{"formula": "WAl12", "sg": "Im-3", "xc": "r²SCAN", "shear modulus of elasticity [GPa]": 64, "E-modulus [GPa]": 158}
{"formula": "SrYO(BO3)", "sg": "Pnma", "case": "at 600 K", "xc": "r²SCAN", "cubic anharmonic force as a percentage of the harmonic force at classical thermal displacements": 19, "four-phonon percentage of the total scattering rate of heat-carrying phonons": 22, "percentage of κ_lat carried by phonon coherences": 25}
{"formula": "CoSc6I10", "sg": "P-1, triclinic", "xc": "r2SCAN+rVV10", "first-neighbor distance r(Co–Sc) [Å]": 2.34, "first-neighbor distance r(Sc–I) [Å]": 2.85}
{"formula": "Ni4PdPt", "sg": "Pmmm, orthorhombic", "xc": "r²SCAN", "EFG Vzz (Pd) [×10²¹ V/m²]": -1.91, "Pd quadrupolar coupling constant CQ (absolute value) [MHz]": 30.4, "highest Pd NQR frequency [MHz]": 8.94}
{"formula": "CaB6O10", "sg": "P21/c", "xc": "r²SCAN", "wavenumber of the highest-lying longitudinal polar phonon [cm-1]": 1520}
{"formula": "LaYIr2Ga4", "sg": "Amm2, orthorhombic", "xc": "r²SCAN", "V/N [Å³ per atom]": 19.4}
{"formula": "Dy on Ga2AsP(110)", "xc": "r2SCAN with HSE06 band edges", "remark": "this method failed a lab check: a barrier's change between two contacts on one III–V crystal; this method failed a lab check: a barrier's change between two nitrides or other such compounds on Si or Ge; 4f levels left out", "electron barrier height [eV]": 0.94, "hole barrier height [eV]": 0.87}
{"formula": "PdB", "sg": "Cmcm, orthorhombic", "xc": "PET-OMat-S (machine-learned potential)", "remark": "doubtful: it relaxed to a cell whose proportions differ from the given one's by over 8%; without LO-TO splitting", "ω_max(Γ) [cm-1]": 997}
{"formula": "Y6MgS8", "sg": "Fm-3m", "xc": "r²SCAN", "shear modulus of elasticity [GPa]": 53.1, "E-modulus [GPa]": 132, "Poisson ratio": 0.25, "ρ_calc [g cm⁻³]": 4.07, "bulk modulus [GPa]": 87.0, "elastic anisotropy index Aᵁ": 1.0}
{"formula": "VRe2O9", "sg": "Cmc2_1, orthorhombic", "xc": "r2SCAN+U+rVV10", "number of electrons in occupied 3d states per V atom": 3.0, "occupied V 3d band center relative to the valence band maximum [eV]": -3.05, "number of electrons in occupied 5d states per Re atom": 3.8, "occupied Re 5d band center relative to the valence band maximum [eV]": -6.15, "number of electrons in occupied 2p states per O atom": 4.7, "occupied O 2p band center relative to the valence band maximum [eV]": -3.88}
{"formula": "monoclinic lanthanum tantalate", "case": "at 600 K", "xc": "r²SCAN", "median heat-carrier MFP [nm]": 3.1, "median group velocity of heat-carrying phonons [km/s]": 2.2, "median lifetime of heat-carrying phonons [ps]": 1.5}
{"formula": "α-InCl", "sg": "P213", "experiment": "volume = 29.56 Å³/atom (diffraction)", "xc": "r2SCAN+rVV10", "V/N [Å³ per atom]": 28.0}